First-principles data

Formula & Symmetry & System & Method & Remark & Result & measured \\
\hline
NZr & P63/mmc & - & PET-OMAD-S (machine-learned potential) & - & S_298.15 35.82 J/(mol K) & NZr (Fm-3m): standard entropy 38.86 J/(mol K) (298 K) \\
GaN3Sr3 & P63/m & - & first-order quasi-harmonic phonons in HSE06 (with r²SCAN's k-mesh correction) & - & HSE06 bulk modulus (Reuss average) at room temperature 59.6 GPa; linear expansion coefficient α averaged over 300–1000 K with the HSE06 hybrid functional 13.3 10⁻⁶/K; coefficient of linear thermal expansion α_L at room temperature, averaged over directions (HSE06 hybrid functional) 12.3 10⁻⁶/K; HSE06 Grüneisen parameter γ at room temperature 1.25; HSE06 isobaric heat capacity at room temperature 151.2 J/(mol K); HSE06 thermal pressure coefficient at room temperature 2.31 MPa/K & - \\
Fe2Pd7Pt2 & P-1 & - & r2SCAN & - & E_above_hull 15 meV atom⁻¹; cohesive energy per atom 4.65 eV atom⁻¹; density of states at the Fermi level 0.64 per eV per atom; bare linear specific-heat coefficient γ_b 16.5 mJ/(mol K²); volumetric mass density 12.87 g/cm^3; DFT+SOC formation energy -0.151 eV atom⁻¹ & - \\
I2Rb & I4/mmm & - & r²SCAN+rVV10 & - & phonon entropy at 50 K 53.1 J/(mol K); phonon entropy at 100 K 97.2 J/(mol K); phonon entropy at 200 K 147.0 J/(mol K); phonon entropy at 298 K 176.4 J/(mol K); phonon entropy at 600 K 228.6 J/(mol K); phonon entropy at 1000 K 266.7 J/(mol K) & - \\
α-Ga & - & - & r2SCAN & - & V(300 K) 19.54 Å³ per atom; crystal density (300 K) 5.93 g/cm^3; static bulk modulus 63 GPa; volumetric elastic modulus at 0 K 62 GPa; volumetric elastic modulus at room temperature 58 GPa; heat capacity C_p at room temperature 24.8 J/(mol K) & volume 19.47 Å³/atom (diffraction), density 5.91 g/cm³ (face-centred orthorhombic, 293 K), bulk modulus 56.9 GPa (300 K), heat capacity 25.7 J/(mol K) (298 K) \\
Ga4La2Ni3Pd & P-4m2 & - & r2SCAN & - & E_above_hull 20 meV atom⁻¹; cohesive energy per atom 4.36 eV atom⁻¹; density of states at the Fermi level 0.75 per eV per atom; bare linear specific-heat coefficient γ_b 17.6 mJ/(mol K²); volumetric mass density 7.80 g/cm^3 & - \\
B2Ni9Si4 & I-42m & - & r2SCAN & - & E_above_hull 0.0 meV atom⁻¹; cohesive energy per atom 5.32 eV atom⁻¹; density of states at the Fermi level 0.33 per eV per atom; bare linear specific-heat coefficient γ_b 11.7 mJ/(mol K²); volumetric mass density 7.25 g/cm^3 & - \\
Ca2In8Rh & P4/mmm & - & r2SCAN & - & E_above_hull 19 meV atom⁻¹; cohesive energy per atom 3.07 eV atom⁻¹; density of states at the Fermi level 0.37 per eV per atom; bare linear specific-heat coefficient γ_b 9.6 mJ/(mol K²); volumetric mass density 6.90 g/cm^3 & - \\
Ge–S glass (22 at.% Ge and 78 at.% S) & - & - & r²SCAN+rVV10 & a learned potential made the glass & lattice vibrational entropy at room temperature 3.74 k_B per atom; zero-point vibrational energy 43.5 meV atom⁻¹ & - \\
Tl2AgI3 & R-3 & - & r²SCAN+rVV10 & - & phonon entropy at 50 K 112.2 J/(mol K); phonon entropy at 100 K 202.8 J/(mol K); phonon entropy at 200 K 302.4 J/(mol K); phonon entropy at 298 K 361.8 J/(mol K); phonon entropy at 600 K 466.2 J/(mol K); phonon entropy at 1000 K 542.4 J/(mol K) & - \\
AuInPd2 & Fm-3m & - & r2SCAN & - & E_above_hull 34 meV atom⁻¹; cohesive energy per atom 3.95 eV atom⁻¹; density of states at the Fermi level 0.36 per eV per atom; bare linear specific-heat coefficient γ_b 3.36 mJ/(mol K²); volumetric mass density 13.04 g/cm^3; DFT+SOC formation energy -0.445 eV atom⁻¹ & - \\
F5Pt & P21/c & - & r²SCAN+rVV10 & - & E_above_hull 5 meV atom⁻¹; cohesive energy per atom 3.09 eV atom⁻¹; density of states at the Fermi level 0.45 per eV per atom; bare linear specific-heat coefficient γ_b 6.42 mJ/(mol K²); volumetric mass density 6.41 g/cm^3; DFT+SOC formation energy -1.371 eV atom⁻¹ & - \\
monoclinic Br6K2Te & P21/c & - & r²SCAN+rVV10 & - & constant-volume heat capacity at 50 K 129.6 J/(mol K); constant-volume heat capacity at 100 K 188.1 J/(mol K); constant-volume heat capacity at 200 K 214.2 J/(mol K); constant-volume heat capacity at 298 K 219.6 J/(mol K); constant-volume heat capacity at 600 K 223.2 J/(mol K); constant-volume heat capacity at 1000 K 224.1 J/(mol K) & - \\
Ca4Ge3In & Pmm2 & - & r2SCAN & - & E_above_hull 11 meV atom⁻¹; cohesive energy per atom 3.51 eV atom⁻¹; density of states at the Fermi level 0.20 per eV per atom; bare linear specific-heat coefficient γ_b 3.84 mJ/(mol K²); volumetric mass density 3.90 g/cm^3 & - \\
Ir2MnNiTa2Zn2 & P-4m2 & - & PBEsol+DMFT & - & linear specific heat coefficient γ 9.384 mJ/(mol K²) & - \\
Ca3ZnON2 & P4/mmm & - & r2SCAN & - & phonon entropy at 50 K 7.0 J/(mol K); phonon entropy at 100 K 35.0 J/(mol K); phonon entropy at 200 K 100.8 J/(mol K); phonon entropy at 298 K 154.7 J/(mol K); phonon entropy at 600 K 264.6 J/(mol K); phonon entropy at 1000 K 351.4 J/(mol K) & - \\
TiCo6Al5 & Cmmm & - & r2SCAN & - & E_above_hull 16 meV atom⁻¹; cohesive energy per atom 4.79 eV atom⁻¹; density of states at the Fermi level 0.25 per eV per atom; bare linear specific-heat coefficient γ_b 7.1 mJ/(mol K²); volumetric mass density 6.35 g/cm^3 & - \\
AlMgPt4Sc2 & P4/mmm & - & r2SCAN & - & E_above_hull 38 meV atom⁻¹; cohesive energy per atom 5.67 eV atom⁻¹; density of states at the Fermi level 0.35 per eV per atom; bare linear specific-heat coefficient γ_b 6.56 mJ/(mol K²); volumetric mass density 11.77 g/cm^3; DFT+SOC formation energy -1.134 eV atom⁻¹ & - \\
VWCN & P3m1 & -0.8% uniaxial strain along [11-20] & PBEsol+DMFT & - & linear specific heat coefficient γ 1.772 mJ/(mol K²) & - \\
B12Cs2H12 & Fm-3 & - & r2SCAN & - & phonon entropy at 50 K 52 J/(mol K); phonon entropy at 100 K 109 J/(mol K); phonon entropy at 200 K 187 J/(mol K); phonon entropy at 298 K 265 J/(mol K); phonon entropy at 600 K 507 J/(mol K); phonon entropy at 1000 K 757 J/(mol K) & - \\
zinc-blende GaSb & F-43m & - & r2SCAN & - & direction-averaged CLTE at room temperature 6.846 10⁻⁶/K; mode-averaged Grüneisen parameter at room temperature 0.805; heat capacity at constant pressure (300 K) 47.76 J/(mol K); S_298.15 75.56 J/(mol K) & linear thermal expansion coefficient 6.9 10⁻⁶/K (zincblende, 300 K), Grüneisen parameter 0.75 (high-temperature value, thermal expansion), heat capacity 48.6 J/(mol K) (zincblende, single crystal, 298 K), standard entropy 76.1 J/(mol K) (298 K) \\
Mo–W–Ti–B glass (31 at.% Mo, 19 at.% W, 10 at.% Ti and 40 at.% B) & - & - & r2SCAN & a learned potential made the glass & lattice vibrational entropy at room temperature 2.67 k_B per atom; zero-point vibrational energy 61.0 meV atom⁻¹ & - \\
amorphous Ca60Al40 & - & - & r2SCAN & a learned potential made the glass & lattice vibrational entropy at room temperature 4.34 k_B per atom; zero-point vibrational energy 28.8 meV atom⁻¹ & - \\
MnSc2S4 & C2/m & - & r2SCAN & - & constant-volume heat capacity at 50 K 28.7 J/(mol K); constant-volume heat capacity at 100 K 86.1 J/(mol K); constant-volume heat capacity at 200 K 141.4 J/(mol K); constant-volume heat capacity at 298 K 158.2 J/(mol K); constant-volume heat capacity at 600 K 170.1 J/(mol K); constant-volume heat capacity at 1000 K 172.9 J/(mol K) & - \\
AlPTe4 & P-42c & - & r²SCAN+rVV10 & - & constant-volume heat capacity at 50 K 69.0 J/(mol K); constant-volume heat capacity at 100 K 100.2 J/(mol K); constant-volume heat capacity at 200 K 129.6 J/(mol K); constant-volume heat capacity at 298 K 139.2 J/(mol K); constant-volume heat capacity at 600 K 147.0 J/(mol K); constant-volume heat capacity at 1000 K 148.8 J/(mol K) & - \\
CaCu2F9Tl3 & P-3m1 & - & r2SCAN & - & E_above_hull 47 meV atom⁻¹; cohesive energy per atom 3.93 eV atom⁻¹; density of states at the Fermi level 0.10 per eV per atom; bare linear specific-heat coefficient γ_b 3.5 mJ/(mol K²); volumetric mass density 7.11 g/cm^3; DFT+SOC formation energy -2.290 eV atom⁻¹ & - \\
N2ScV & R-3m & - & r2SCAN & - & E_above_hull 53 meV atom⁻¹; cohesive energy per atom 6.28 eV atom⁻¹; density of states at the Fermi level 0.21 per eV per atom; bare linear specific-heat coefficient γ_b 2.00 mJ/(mol K²); volumetric mass density 5.14 g/cm^3 & - \\
Zr3Se & I-4 & - & r2SCAN & - & E_above_hull 16 meV atom⁻¹; cohesive energy per atom 5.68 eV atom⁻¹; density of states at the Fermi level 0.72 per eV per atom; bare linear specific-heat coefficient γ_b 6.76 mJ/(mol K²); volumetric mass density 7.05 g/cm^3 & - \\
GeNSr & P4/nmm & - & r2SCAN & - & E_above_hull 56 meV atom⁻¹; cohesive energy per atom 4.17 eV atom⁻¹; density of states at the Fermi level 0.20 per eV per atom; bare linear specific-heat coefficient γ_b 1.44 mJ/(mol K²); volumetric mass density 5.19 g/cm^3 & - \\
PSTi & Immm & - & r2SCAN & - & E_above_hull 21 meV atom⁻¹; cohesive energy per atom 4.86 eV atom⁻¹; density of states at the Fermi level 0.13 per eV per atom; bare linear specific-heat coefficient γ_b 0.90 mJ/(mol K²); volumetric mass density 3.97 g/cm^3 & - \\
AuCa2Co3 & R-3m & - & PBEsol+DMFT & - & linear specific heat coefficient γ 146.70 mJ/(mol K²) & - \\
Cu5Pd4 & I4/mmm & - & PBEsol+DMFT & - & linear specific heat coefficient γ 6.147 mJ/(mol K²) & - \\